Simulation summary

Formula & Space group & System & Theory & Volume [Å³/atom] & observed \\
\hline
Fe$_3$Ni$_6$PdPt$_2$ & Pmm2 & at 5 GPa & SevenNet-0 (machine-learned potential) & 11.9 & - \\
BrCl$_2$HRb$_4$ & P2/m & - & PET-OMAD-S (machine-learned potential) & 34.9 & - \\
Sm2Ta2O7Cl2 & C2/m & - & DFT-r2SCAN & 14.4 & - \\
InNb3(PO4)6 & R3 & - & DFT-r2SCAN & 14.3 & - \\
Fr3PaS4 & Cmmm & - & r2SCAN+rVV10 & 36.5 & - \\
B$_4$HfZr & Pmmm & - & DFT-r2SCAN & 10.1 & - \\
Hf$_2$Mo$_3$Nb & R$\bar{3}$m & (0001)-plane biaxial strain: +2% & DFT-PBEsol & 18.3 & - \\
AcBr$_6$MnRb & P$\bar{3}$1c & - & r2SCAN+U+rVV10 & 37.9 & - \\
AlGaN$_4$Sc$_2$ & C2/m & at 8 GPa & PET-OMat-S+D3(BJ) (machine-learned potential) & 9.7 & - \\
CPuRh$_3$ & Pm$\bar{3}$m & - & DFT-r2SCAN & 14.7 & - \\
Hg3ZnS2Se2 & P3m1 & - & LAK & 27.5 & - \\
AsSbSe$_2$Te & P2$_1$/c & - & HSE06+D3 & 26.3 & - \\
AuBi$_2$InPt$_3$Te & P3m1 & - & DFT-PBEsol & 22.2 & - \\
Al$_3$As$_4$B & R3m & - & CHGNet 0.3.0 (machine-learned potential) & 20.7 & - \\
C$_3$Si$_2$Ti & P3m1 & at 15 GPa & PET-OMAD-S (machine-learned potential) & 10.5 & - \\
Au2Si3Bi & Pmma & - & DFT-r2SCAN & 21.6 & - \\
CCaFe$_2$Ga$_2$ & P4/mmm & - & DFT-r2SCAN & 14.3 & - \\
NaCdPO4 & Pnma & - & DFT-r2SCAN & 12.7 & NaCdPO4 (Pna21): volume = 12.71 Å³/atom (diffraction) \\
Ge$_2$SiSn & R3m & at 1 GPa & PET-OMAD-S (machine-learned potential) & 24.3 & - \\
Ba3IrN3 & P63/m & - & DFT-r2SCAN & 22.8 & - \\
L12-ordered AgCu$_3$ & - & - & N12-SX & 13.2 & - \\
CuGa$_3$O$_6$ & Pna2$_1$ & - & DFT-r2SCAN & 10.1 & - \\
GeSi$_4$Sn$_3$ & P2 & under uniaxial strain of +2.4% in the [001] direction & SOGGA & 25.2 & - \\
BaCd$_2$ & Imma & - & DFT-PBEsol & 30.2 & - \\
Pt7Ga & Fm-3m & - & DFT-r2SCAN & 15.2 & - \\
Mo$_4$NiRu & P3m1 & at 5 GPa & SOGGA & 14.0 & - \\
Cu$_2$O$_6$OsTa & R$\bar{3}$ & - & r2SCAN+U & 10.8 & - \\
AlCuIr & I4mm & - & PET-OMat-S (machine-learned potential) & 13.3 & - \\
fluorite-type SrCl2 & Fm-3m & - & DFT (LDA) & 26.4 & volume = 28.23 Å³/atom (diffraction) \\
C$_5$Zr$_4$ & I4/m & - & DFT-HSE06 & 14.3 & - \\
La2InGe & Fm-3m & - & rMS-RPBEl & 28.5 & - \\
Al$_2$O$_9$Sr$_3$Ti & P$\bar{3}$m1 & - & CHGNet 0.3.0 (machine-learned potential) & 11.6 & - \\